Simulation summary

| Crystal | Space group | System | experimental value | Theory | Calculated minimum direct band gap [eV] |
|---|---|---|---|---|---|
| GeTe2 | C2/c | (001) surface, 11.5 Å film | - | PBEsol | 0.275 |
| KH2OCl | No. 51 | - | - | HSE06 | 6.407 |
| zinc-blende ZnSe | F-43m | at 1 GPa | ZnSe (F-43m) at ambient pressure: band gap 2.82 eV | HSE06 | 2.437 |
| ordered MgTe0.2Se0.8 | No. 71 | - | - | PBEsol+D3(BJ) | 0.876 |
| BeGaAlTe4 | No. 82 | -0.8% biaxial strain in the (001) plane | - | GLLB-SC | 2.318 |
| AgInSSe | No. 24 | - | - | mTASK | 1.419 |
| Na2SiSeO6 | No. 146 | on the lattice of Na2SiTeO6 | - | ωB97X | 9.384 |
| zirconium orthogermanate | No. 31 | - | - | HSE06 | 3.780 |